Simulation summary

Formula	Symmetry	Case	Theory	Remark	Result	measured
rock-salt TbN	-	(100) facet, top layer TbN, then TbN	r2SCAN meta-GGA	4f levels left out	mean tensile surface stress (τ11 + τ22)/2 2.4 N/m	-
defect chalcopyrite HgIn2Te4	I-4	-	r2SCAN and r2SCAN+rVV10	-	optical permittivity ε_opt 9.71; lattice contribution to the static dielectric constant 4.16; optical refractive index 3.12; optical birefringence 0.030; sub-gap reflectivity R 0.264; high-frequency polarizability α∞ 43.7 Å³ per formula unit	HgIn2Te4 (defect stannite, I-42m): electronic permittivity 8.57 (single crystal, in the basal plane, 300 K, infrared reflectivity)
tetragonal Zr2CB	P4mm, #99	-	DFT (PBEsol)	-	electronic DOS in a window of about ±0.4 eV centered on the Fermi energy 0.377 states/eV per atom; G_VRH 128.7 GPa; isotropic Young's modulus in the Voigt–Reuss–Hill (VRH) scheme 317.3 GPa; C11 356.3 GPa; C12 150.7 GPa; C13 81.26 GPa	-
La2Ni12Si7	P-6	-	r2SCAN meta-GGA	-	free-carrier plasma energy without interband screening 2.26 eV; smallest principal value of unscreened ħω_p 1.37 eV; lowest plasmon energy ħω_pl 15.99 eV; plasmonic quality factor −ε1/ε2 at 633 nm 0.05; solar absorptance of an opaque sample 42 %; visible transmittance T_vis at a film thickness of 10 nm 28 %	-
L21 CrCo2Al	-	(001) in-plane biaxial strain of +2%	PET-OMat-S (machine-learned potential)	-	lowest ω_opt(Γ) (< 0 if imaginary) 212.7 cm⁻¹	-
cubic Zr2MoAu	Fm-3m, #225	(001)-plane biaxial strain: +3%, cell clamped out of plane	HSE06 hybrid DFT	-	calculated bandgap energy 0.00 eV	-
orthorhombic SrPb4S5	Immm, #71	-	r2SCAN + spin-orbit coupling	-	spin splitting of the valence band 0.00 meV; spin-splitting coefficient αVB 0.00 eV Å; spin-orbit-induced spin splitting in the conduction band 0.00 meV; spin-splitting strength α in the conduction band 0.00 eV Å	-
orthorhombic HoFeCo	Imma, #74	(031) facet	r2SCAN meta-GGA	-	workfunction 3.25 eV	-
PbFCl-type LaSF	-	-	r2SCAN meta-GGA	-	dν/dP of the highest-wavenumber mode 4.7 cm-1/GPa; Grüneisen parameter of the highest-frequency mode 1.36; lowest mode gamma of vibrations at 50 cm-1 or higher 1.36; elastic bulk modulus 99 GPa	-
orthorhombic Na2P3	Fmmm, #69	-	HSE06 hybrid DFT	-	calculated bandgap energy 0.64 eV	-
monoclinic HfNbS4	C2/m, #12	-	r2SCAN+rVV10	-	CIELAB lightness 66; CIELAB a* -4; b* 7; CIELAB chroma C* 8	-
cristobalite-type BAsO4	-	-	r2SCAN meta-GGA	-	V/N 11.4 A^3/atom	volume 11.26 Å³/atom (diffraction)
Li2ZnGeTe4	I-4	-	HSE06 hybrid DFT	-	calculated bandgap energy 1.80 eV	-
rhombohedral Y8Te4Se3S	R-3m, #166	-	r2SCAN+rVV10	-	occupation n_4d per Y atom 2.2; occupation n_5s per Te atom 1.6; tellurium 5s band centre (filled states only, Fermi level at zero) -12.67 eV; occupation n_5p per Te atom 4.6; tellurium 5p band centre (filled states only, Fermi level at zero) -4.25 eV; occupation n_4p per Se atom 4.5	-
orthorhombic Ti2Pt3	Cmcm, #63	-	r2SCAN meta-GGA	-	enthalpy of formation -1.01 eV atom⁻¹	-
LuMoO4	P-1	-	r2SCAN, quasi-harmonic to first order	-	direction-averaged linear expansion coefficient αL(300 K) computed with the r2SCAN functional 5.9 10⁻⁶/K; r2SCAN average linear TEC in the range 300–1000 K 6.9 10⁻⁶/K; average Grüneisen parameter at 300 K (r2SCAN) 0.73; r2SCAN thermal pressure coefficient at 300 K 1.82 MPa/K	-
ZrIr4Zn2Sn	P4/mmm	-	r2SCAN meta-GGA	-	Zr-4d N(EF) per eV per Zr atom 0.13; Ir-5d N(EF) per eV per Ir atom 0.25; Zn-3d N(EF) per eV per Zn atom 0.009; Sn-5s N(EF) per eV per Sn atom 0.038; Sn-5p N(EF) per eV per Sn atom 0.091	-
orthorhombic GaAl3P2As2	Pmm2, #25	P = 3 GPa	r2SCAN meta-GGA	without LO-TO splitting	highest phonon wavenumber at q = 0 (without LO–TO splitting) 463 cm⁻¹	-
KAgYBr6	C2	-	r2SCAN+rVV10	-	average QTAIM atomic volume of K 22.2 Å3; average QTAIM atomic volume of Ag 18.3 Å3; average QTAIM atomic volume of Y 14.8 Å3; average QTAIM atomic volume of Br 40.5 Å3	-
orthorhombic Mg5Pd6As	Cmmm, #65	-	r2SCAN meta-GGA	-	ratio of absorption cross-section to particle volume for a small sphere suspended in water at wavelengths of 400 to 700 nm 27 μm²/μm³; ratio of absorption cross-section to particle volume for a small sphere suspended in water at wavelengths of 700 to 1350 nm 4.8 μm²/μm³	-
orthorhombic LaCuAuGe2	F222, #22	-	HSEsol	-	V/N 19.0 A^3/atom	-
HfTiNbGe	P4mm	-	r2SCAN meta-GGA	-	V/N 17.7 A^3/atom	-
cubic LaCu3Co4O12	Im-3, #204	temperature: 300 K	r2SCAN+U	-	median mean free path (MFP) of heat-conducting phonons 130 nm; κ-weighted median phonon speed 4.0 km/s; median relaxation time τ of the heat carriers 30 ps	-
baddeleyite (ZrO2)	-	Sr_Zr-La_Zr pair	HSE06 hybrid DFT	the host may rearrange around La_Zr–Sr_Zr(-1); the host may rearrange around Sr_Zr(0)	pair binding energy (> 0 is attractive) for (La_Zr–Sr_Zr) (q = -1) formed from La_Zr (q = -1) + Sr_Zr (q = 0) 0.71 eV	-
AgBiSnSe4	Imma	-	r2SCAN+rVV10	-	reflectance dip wavelength 740 nm; R_min at the reflectivity dip 30 %	-
MgMnCr4Se8	F-43m	at 300 K	r2SCAN meta-GGA	-	phonon frequency below which 50% of the heat is carried 48 cm⁻¹; phonon frequency below which 90% of the heat is carried 99 cm⁻¹	-
TiGe2O6	C2/c	interstitial Ti	r2SCAN with HSE06 band edges	further charges may be stable	(+4/+3) level relative to the valence band maximum 2.10 eV; (+4/+3) level's depth below the conduction band minimum 3.03 eV; (+3/+2) level relative to the valence band maximum 3.73 eV; (+3/+2) level's depth below the conduction band minimum 1.40 eV	-
Sc4Ru3Ag	P4/mmm	-	r2SCAN meta-GGA	-	Sc-3d N(EF) per eV per Sc atom 0.43; Ru-4d N(EF) per eV per Ru atom 0.29; Ag-4d N(EF) per eV per Ag atom 0.055	-
monoclinic Co2Ni3Cu2	Cm, #8	-	vdW-DF-C09	-	magnetization M 0.69 Bohr magnetons per atom	-
GaAl2Sb3	Cc	Fe on Ga's site	r2SCAN+rVV10 with HSE06 band edges	-	no. of unpaired e⁻ (charge 0) 5; no. of unpaired e⁻ (charge -1) 4; no. of unpaired e⁻ (charge -2) 3	-
monoclinic Tl2HgNp3O12	C2/m, #12	-	r2SCAN meta-GGA	-	m*_DOS (electrons) 19 m_e; effective density of states in the conduction band at 300 K 2e+21 cm⁻³; E(next same-spin CB) − E(lowest CB) 0.01 eV; ΔE from CBM to opposite-spin CBM 0.01 eV; hole DOS effective mass 19 m_e; effective density of states for holes at T = 300 K 2.1e+21 cm⁻³	-
tetragonal Y2Co3ZnGe4	P-4m2, #115	-	r2SCAN meta-GGA	-	largest local spin moment inside an integration sphere 1.57 μB	-